DFT results

When a sheet of Fe2 Te1 (space group P-3m1) (1 layer) is calculated with HSE06+D3(BJ), the density of electronic states g(E) within roughly 0.2 eV on either side of the Fermi level is 0.317 states/eV per atom, the electron spin polarization in an energy window around E_F is -45.42 % and the maximum spin magnetic moment on a single atom is 3.037 μB.

When Ni2 Rh1 Ru7 (space group P3m1) is calculated with PBEsol+SOC, the density of electronic states g(E) within roughly 0.2 eV on either side of the Fermi level is 1.005 states/eV per atom.

We ran HLE17 on CaMg2Cu2 (space group Cmc21) (remark: doubtful) and found that its density of electronic states g(E) within roughly 0.2 eV on either side of the Fermi level is 0.489 states/eV per atom.

When Cu2 Hg1 Se2 Si1 Te2 (space group Fmm2) is calculated with PBEsol, the density of electronic states g(E) within roughly 0.2 eV on either side of the Fermi level is 0.059 states/eV per atom, the isotropic shear modulus μ (Hill approximation) is 22.98 GPa, the Hill-averaged Young's modulus is 61.27 GPa, the Poisson's ratio (Hill) is 0.333, the v_L (polycrystal) is 3.765 km s⁻¹ and the isotropic aggregate V_S is 1.884 km s⁻¹.

When Fe1 Ga4 Sc2 Sn2 (space group I4/mmm) is calculated with OFR2 (remark: doubtful), the density of electronic states g(E) within roughly 0.2 eV on either side of the Fermi level is 0.255 states/eV per atom.

We ran HSE12s on Al4 Rh1 Si2 Sr1 (space group P4/mmm) and found that its density of electronic states g(E) within roughly 0.2 eV on either side of the Fermi level is 0.179 states/eV per atom.

We ran OFR2 on Rb2CrF4 (space group I4/mmm) and found that its density of electronic states g(E) within roughly 0.2 eV on either side of the Fermi level is 0.129 states/eV per atom, its electron spin polarization in an energy window around E_F is 99.98 % and its maximum spin magnetic moment on a single atom is 3.741 μB.

We ran r²SCAN+D3(BJ) on NiAs-type AuSn (-2.4% biaxial strain in the (0001) plane) and found that its density of electronic states g(E) within roughly 0.2 eV on either side of the Fermi level is 0.328 states/eV per atom, its mean magnitude of the group velocity on the Fermi surface is 11.65 10⁵ m/s and its average in-plane stress (tensile positive) is -4.293 GPa.

We ran r2SCAN on MgAu3In2 (space group P-3m1) and found that its density of electronic states g(E) within roughly 0.2 eV on either side of the Fermi level is 0.287 states/eV per atom, its direction-averaged Drude plasma frequency is 7.975 eV, its Drude plasma frequency for light polarized in the basal plane is 7.860 eV, its free-carrier plasma energy in the c direction is 8.199 eV, its mean ρ_0 × λ over crystal directions is 10.02 10⁻¹⁶ Ω m² and its (ρλ)_ab is 10.46 10⁻¹⁶ Ω m².

We ran HISS on As1 C1 Cr4 Zn2 (space group P-3m1) and found that its density of electronic states g(E) within roughly 0.2 eV on either side of the Fermi level is 0.308 states/eV per atom, its electron spin polarization in an energy window around E_F is 0.42 % and its maximum spin magnetic moment on a single atom is 4.198 μB.

We ran LDA on Ga1 In1 Ir2 (space group P4/mmm) and found that its density of electronic states g(E) within roughly 0.2 eV on either side of the Fermi level is 0.304 states/eV per atom, its isotropic shear modulus μ (Hill approximation) is 81.59 GPa, its Hill-averaged Young's modulus is 218.4 GPa, its c11 is 372.4 GPa, its c12 is 122.1 GPa and its c13 is 185.2 GPa.

When P1 Pd1 Sc1 (space group P-62m) is calculated with r2SCAN, the density of electronic states g(E) within roughly 0.2 eV on either side of the Fermi level is 0.145 states/eV per atom.

We ran HSE06 on D022 VAl3 (space group I4/mmm) and found that its density of electronic states g(E) within roughly 0.2 eV on either side of the Fermi level is 0.141 states/eV per atom.

We ran mBEEF on TaRuO4 (space group Cmmm) and found that its density of electronic states g(E) within roughly 0.2 eV on either side of the Fermi level is 0.288 states/eV per atom, its electron spin polarization in an energy window around E_F is -77.21 % and its maximum spin magnetic moment on a single atom is 0.842 μB.

When CsCl-type RuSi is calculated with WC, the density of electronic states g(E) within roughly 0.2 eV on either side of the Fermi level is 0.113 states/eV per atom.

When Au1 Cu2 (space group Cmcm) is calculated with PBEsol, the density of electronic states g(E) within roughly 0.2 eV on either side of the Fermi level is 0.321 states/eV per atom, the direction-averaged Drude plasma frequency is 7.909 eV and the mean ρ_0 × λ over crystal directions is 8.086 10⁻¹⁶ Ω m².

We ran rSCAN on Hf2 Nb1 Sb1 (space group P4/mmm) and found that its density of electronic states g(E) within roughly 0.2 eV on either side of the Fermi level is 0.578 states/eV per atom and its mean magnitude of the group velocity on the Fermi surface is 4.508 10⁵ m/s.

We ran LDA on Pt1 Pu1 (space group R-3m) (remark: not the ground state) and found that its density of electronic states g(E) within roughly 0.2 eV on either side of the Fermi level is 2.200 states/eV per atom, its mean magnitude of the group velocity on the Fermi surface is 2.380 10⁵ m/s, its electron spin polarization in an energy window around E_F is 16.26 % and its maximum spin magnetic moment on a single atom is 3.559 μB.

We ran optB88-vdW on Li7 Rh1 (space group Fm-3m) (+2.25% shear strain between [001] and [110]) and found that its density of electronic states g(E) within roughly 0.2 eV on either side of the Fermi level is 0.392 states/eV per atom, its ΔE vs. the undeformed cell is 0.627 meV per atom and its stress in shear is 0.560 GPa.

When Al1 Sb3 W2 (space group P-4m2) is calculated with HISS, the density of electronic states g(E) within roughly 0.2 eV on either side of the Fermi level is 0.597 states/eV per atom.

We ran HSE06 on Ag4 Li1 Sc5 (space group P4/mmm) and found that its density of electronic states g(E) within roughly 0.2 eV on either side of the Fermi level is 0.663 states/eV per atom.

When C1 Ti2 (space group P-3m1) (on the lattice of Zr2C) is calculated with MN15-L, the density of electronic states g(E) within roughly 0.2 eV on either side of the Fermi level is 0.993 states/eV per atom and the mean magnitude of the group velocity on the Fermi surface is 2.133 10⁵ m/s.

We ran OFR2 on NbAs (space group R3m) and found that its density of electronic states g(E) within roughly 0.2 eV on either side of the Fermi level is 0.569 states/eV per atom and its mean magnitude of the group velocity on the Fermi surface is 3.098 10⁵ m/s.

When P2 Ru2 Y1 (space group I4/mmm) is calculated with LDA, the density of electronic states g(E) within roughly 0.2 eV on either side of the Fermi level is 0.390 states/eV per atom.

We ran LDA on NbVI6 (space group P-31m) (-1.5% uniaxial strain along [11-20]) and found that its density of electronic states g(E) within roughly 0.2 eV on either side of the Fermi level is 0.755 states/eV per atom, its electron spin polarization in an energy window around E_F is 68.97 % and its maximum spin magnetic moment on a single atom is 2.260 μB.

We ran mBEEF on Pb2SnZnTe4 (space group P4/mmm) and found that its density of electronic states g(E) within roughly 0.2 eV on either side of the Fermi level is 0.162 states/eV per atom.

We ran r²SCAN+SOC on Co2FeSi (space group Fm-3m) (+2.25% biaxial strain in the (001) plane, other dimensions held) and found that its density of electronic states g(E) within roughly 0.2 eV on either side of the Fermi level is 0.165 states/eV per atom, its maximum spin magnetic moment on a single atom is 3.123 μB and its highest atom-resolved orbital moment m_L in absolute value is 0.039 μB. As measured, unstrained Co2FeSi (L2_1 full Heusler, Fm-3m) has an ordered moment of 2.6 μB (for Fe, 300 K, XMCD at L2).

When ScZr2Al6 (space group P6/mmm) is calculated with HISS, the density of electronic states g(E) within roughly 0.2 eV on either side of the Fermi level is 0.286 states/eV per atom.

When Co1 Ge1 Pt1 Si1 (space group Pmn21) is calculated with HSE06, the density of electronic states g(E) within roughly 0.2 eV on either side of the Fermi level is 0.113 states/eV per atom.

We ran r²SCAN+SOC on Mo1 N3 Ta2 (space group R32) (+2% uniaxial strain along [0001]) and found that its density of electronic states g(E) within roughly 0.2 eV on either side of the Fermi level is 0.378 states/eV per atom, its ΔE vs. the undeformed cell is 8.924 meV per atom and its stress along the uniaxial loading direction (positive for tension) is 13.62 GPa.

We ran rev-vdW-DF2 on Bi1 In1 (space group P-6m2) (+2% uniaxial strain along [0001]) (remark: doubtful: the k-mesh, or the interpolation on it, may be too coarse) and found that its density of electronic states g(E) within roughly 0.2 eV on either side of the Fermi level is 0.541 states/eV per atom.

We ran HSEsol on Ag3 Sc2 Zr1 (space group P4/mmm) and found that its density of electronic states g(E) within roughly 0.2 eV on either side of the Fermi level is 0.714 states/eV per atom.